Q: What does r2SCAN+U give for BaFe2(SeO3)4 in P2/c?
A: The net magnetic moment μ is 0.00 μB per atom.

Task: estimate the r2SCAN meta-GGA result for YIn(PO4)2 in I-4m2.
Answer: C11 262 GPa, C12 33.0 GPa, C13 114 GPa, C33 391 GPa, C44 75.0 GPa and C66 20.5 GPa

Task: estimate the r2SCAN meta-GGA result for calcium cobalt nitride (CaCoN) in P42/mmc (at 300 K).
Answer: force from third-order IFCs as % of that from second-order IFCs at classical thermal displacements 16, four-phonon percentage of the total scattering rate of heat-carrying phonons 6 and off-diagonal contribution to lattice thermal conductivity in percent 2

Q: What does r2SCAN meta-GGA give for Sc6P2Se3S in C2/m?
A: The unscreened plasma energy of the conduction electrons is 3.63 eV, the lowest principal unscreened plasma frequency is 2.84 eV, the lowest plasmon energy ħω_pl is 18.39 eV, the fraction of incident sunlight absorbed by an opaque specimen is 54 %, the visible light transmittance of a 10 nm film is 64 % and the bandwidth of hyperbolic dispersion is 0.30 eV.

Q: What does MACE-MPA-0 (machine-learned potential) give for cesium hexafluorotitanate in P-3m1?
A: The cell volume per atom is 20.1 Å3/atom.
Experimentally, it has a volume of 18.59 Å³/atom (295 K, diffraction).

Task: estimate the r2SCAN meta-GGA result for Ti substituting for Hg in stannite Cu2HgGeS4 in I-42m (1 in 5).
Answer: substitution energy -1.65 eV

Task: estimate the PET-OMat-S (machine-learned potential) result for LaInZnTe3 in Cmcm.
Answer: cell volume per atom 34.8 Å3/atom

Q: What does r2SCAN meta-GGA give for YbTh(PO4)2 in C2?
A: The hull distance is 45 meV per atom, the cohesive energy is 6.25 eV atom⁻¹, the density ρ is 6.32 g/cm³ and the formation energy E_f calculated with spin–orbit coupling (SOC) is -3.125 eV atom⁻¹.

Q: What does r2SCAN+rVV10 with HSE06 band edges give for Mg on In's site in ZnIn2Se2S2 in P1 (site 1a at 0.5 0.49 0.0, in the growth that favours it most) (remark: further charges may be stable)?
A: The defect formation energy at the valence band maximum (q = +1) is 2.15 eV, the defect formation energy at the valence band maximum (q = 0) is 1.47 eV and the defect formation energy at the valence band maximum (q = -1) is 1.93 eV.

Q: What does r2SCAN+rVV10 give for potassium bromide in Pm-3m?
A: The calculated direct band gap is 5.11 eV.
Experiment gives KBr (rock-salt, Fm-3m) a band gap of 7.5 eV (approximate).

Task: estimate the DD-RSH-CAM result for a K_Ba center in Ba2SrTeO6 in R-3 (remark: further charges may be stable).
Answer: acceptor ionization energy (0/1−) 1.81 eV and (0/1−) acceptor level below the conduction band 5.18 eV

Q: What does DFT (PBEsol) give for LiZnBN2 in I-4m2?
A: The E_f is -0.61 eV atom⁻¹.

Q: What does r2SCAN meta-GGA give for Sr2ScO3Cl in P4/nmm (-1.5% uniaxial strain along [110])?
A: The minimum optical phonon frequency ω_min at the Γ point (imaginary modes negative) is 54.04 cm^-1, the ⟨ε_∞⟩ is 3.575 and the static refractive index n(0) averaged over directions is 1.891.

Q: What does r2SCAN with HSE06 band edges give for an Al_Mg center in Cu2MgSiTeSe3 in Cm (in the growth that favours it most)?
A: The defect formation energy with E_F halfway between the VBM and CBM is 0.85 eV.

Task: estimate the r2SCAN meta-GGA result for Co2Ni intermetallic in Immm.
Answer: ε″ (interband, 3 eV) 16 and ε″ (interband, 5 eV) 4.0

Task: estimate the HSE06 hybrid DFT result for CrCoPt2 in P4/mmm (+3% biaxial strain in the (001) plane) (remark: doubtful: the cells may be in different spin or electronic states, so their differences needn't come from the stated change).
Answer: N(E) within ~0.2 eV of E_F 0.621 states/eV per atom, spin polarization near the Fermi level 8.74 %, maximum local spin moment 3.544 μB, elastic strain energy 77.63 meV per atom and average in-plane normal stress (+ tensile, − compressive) 4.683 GPa

Q: What does r2SCAN meta-GGA give for Zn8Se7S in F-43m (at 300 K)?
A: The ω at 50% κ_ph accumulation is 38 cm^-1 and the ω at 90% κ_ph accumulation is 91 cm^-1.

Q: What does r2SCAN+rVV10 give for C14H18F6N2O2 in P-1?
A: The modulus of rigidity is 6.1 GPa, the E is 16.1 GPa, the Poisson's ratio is 0.32, the density ρ is 1.68 g/cm³, the bulk modulus −V(∂P/∂V) is 13.5 GPa and the Ranganathan–Ostoja-Starzewski anisotropy index is 3.2.

Task: estimate the r2SCAN + SOC result for strontium tin sulfide (Sr3SnS4) in I4/mmm.
Answer: band gap E_g including spin-orbit coupling (r2SCAN) 1.05 eV

Task: estimate the r2SCAN meta-GGA result for yttrium beryllium gallium oxide (YBeGaO4) in P21/m (no spin).
Answer: cell volume per atom 10.3 Å3/atom

Q: What does DFT (PBEsol) give for FeTeO3F in P21/c (remark: not the ground state)?
A: The cell volume per atom is 13.0 Å3/atom.
In experiments on it, the volume is 13.11 Å³/atom (293 K, diffraction).

Q: What does DFT (PBEsol) give for gold indium sulfide (AuInS4) in C2/m?
A: The N(E) within ~0.2 eV of E_F is 0.294 states/eV per atom.

Task: estimate the HSE06 hybrid DFT result for In2V2O7 in C2/m.
Answer: E_f -2.15 eV atom⁻¹

Task: estimate the r2SCAN meta-GGA result for Mg3PtAl3Sn2 intermetallic in P-62m.
Answer: E_f -0.41 eV atom⁻¹

Q: What does DFT-LDA give for lacunar spinel GaV4Se8 in F-43m?
A: The E_f is -0.76 eV atom⁻¹.

Task: estimate the r2SCAN meta-GGA result for Sc10Ge3Sb3 in P-62m.
Answer: unscreened plasma energy of the conduction electrons 2.16 eV, lowest principal unscreened plasma frequency 2.09 eV, lowest plasmon energy ħω_pl 15.62 eV, fraction of incident sunlight absorbed by an opaque specimen 53 %, visible light transmittance of a 10 nm film 28 % and bandwidth of hyperbolic dispersion 0.00 eV

Task: estimate the r2SCAN+U result for Cs2UI2Br4 in I4/mmm.
Answer: V_zz(Cs) 1.62 ×10²¹ V/m², cesium electric field gradient (EFG) asymmetry parameter 0.00, modulus of the cesium nuclear quadrupole coupling e²Qq/h 0.135 MHz, max. NQR freq. (Cs) 0.029 MHz, V_zz(I) 10.4 ×10²¹ V/m² and iodine electric field gradient (EFG) asymmetry parameter 0.00

Task: estimate the r2SCAN+rVV10 result for AuAsTe in P-1.
Answer: average interband contribution to Im(ε) in the 800–2500 nm range 18

Task: estimate the HSE06 + SOC result for holes in scandium selenide (ScSe2) in C2/m.
Answer: thermoelectric power (TEP) at 300 K with doping of 1e+18 per cubic centimetre 595 uV/K, thermoelectric power (TEP) at 300 K with doping of 1e+19 per cubic centimetre 397 uV/K, thermoelectric power (TEP) at 300 K with doping of 1e+20 per cubic centimetre 206 uV/K and thermoelectric power (TEP) at 300 K with doping of 1e+21 per cubic centimetre 79 uV/K

Q: What does DFT (PBEsol) give for Mg2PN3 in Cmc21?
A: The cell volume per atom is 10.8 Å3/atom.
When Mg2PN3 (Cmc21) is measured, the volume is 10.87 Å³/atom (diffraction).

Q: What does r2SCAN meta-GGA give for SnSi2O6 in C222 (+2.4% biaxial strain in the (001) plane, other dimensions held)?
A: The mean nearest-neighbour distance is 1.661 Å, the distance from oxygen to the closest atom in its first coordination shell is 1.625 Å and the largest O–ligand distance in the first coordination shell is 1.628 Å.

Q: What does r2SCAN meta-GGA give for calcium tantalum tungsten nitride (Ca2TaWN5) in Cmc21 (at 600 K)?
A: The lattice thermal conductivity κ_L is 2.2 W/(m K), the isotope-pure lattice thermal conductivity (LTC) is 2.2 W/(m K), the lattice thermal conductivity at a grain size of 100 nm is 2.0 W/(m K), the lattice thermal diffusivity (D_lat) is 0.79 mm²/s, the isochoric heat capacity Cv is 2.83 MJ/(m³ K) and the heat-capacity-weighted anharmonic phonon linewidth as a percentage of frequency is 5.8.